Calculated properties

Ga1 Nb2 Sb3 [P-4m2]; r²SCAN; mean atomic volume 20.4 A^3/atom
Ni2PdF6 [P-31m]; r²SCAN+rVV10; mean atomic volume 11.7 A^3/atom
SrIr2 [Fd-3m], -3% biaxial strain in the (001) plane; PET-MAD-S 1.6 (machine-learned potential); mean atomic volume 18.6 A^3/atom
magnesium germanium nitride (MgGeN2) [R-3m]; SevenNet-0 (machine-learned potential); mean atomic volume 9.9 A^3/atom
Fe2UO6 [P42/mnm]; r²SCAN+U; mean atomic volume 11.8 A^3/atom
beta-tin, +1.5% (001) biaxial strain; GFN1-xTB (tight binding); mean atomic volume 22.8 A^3/atom; vs measured: unstrained Sn (I41/amd): volume = 27.06 Å³/atom (298 K, diffraction)
Al1 Ga1 N2 [P3m1], -1% (11-20) biaxial strain; r²SCAN; mean atomic volume 10.8 A^3/atom
Al2 Ge2 Te5 [P-3m1]; r²SCAN+rVV10; mean atomic volume 30.1 A^3/atom